DFT results

V2CrFe (P4/mmm)
functional: PBEsol
B0: 244 GPa

Na2W4O13 (P-1, triclinic)
functional: r²SCAN+rVV10
B0: 68 GPa

LaCoSiH (P4/nmm, tetragonal)
functional: r²SCAN
B0: 97 GPa

B2NP (P-4m2, tetragonal)
functional: PET-OMAD-S (machine-learned potential)
B0: 223 GPa

ilmenite MgTiO3, under 7.5 GPa pressure
functional: PBEsol
B0: 207 GPa
experimental value: MgTiO3 (R-3): bulk modulus = 161 GPa (single crystal, high-pressure single-crystal X-ray diffraction)

Th(SO4)(SeO4) (I-4m2, tetragonal)
functional: r²SCAN
B0: 90 GPa

ScYAl2N4 (R3m, rhombohedral)
functional: PBEsol
B0: 212 GPa

LuNi2 Laves phase
functional: r²SCAN
B0: 143 GPa

NaAl(CO3)2 (R-3, rhombohedral)
functional: r²SCAN+rVV10
B0: 87 GPa

Hf12Ta2Sn (R-3)
functional: r²SCAN
B0: 118 GPa

Mo2AsB (P-6m2, hexagonal)
functional: PBEsol
B0: 240 GPa

zinc-blende CdS (F-43m)
functional: PBE+D3(BJ)
B0: 58 GPa
experimental value: CdS (P63mc): bulk modulus = 62 GPa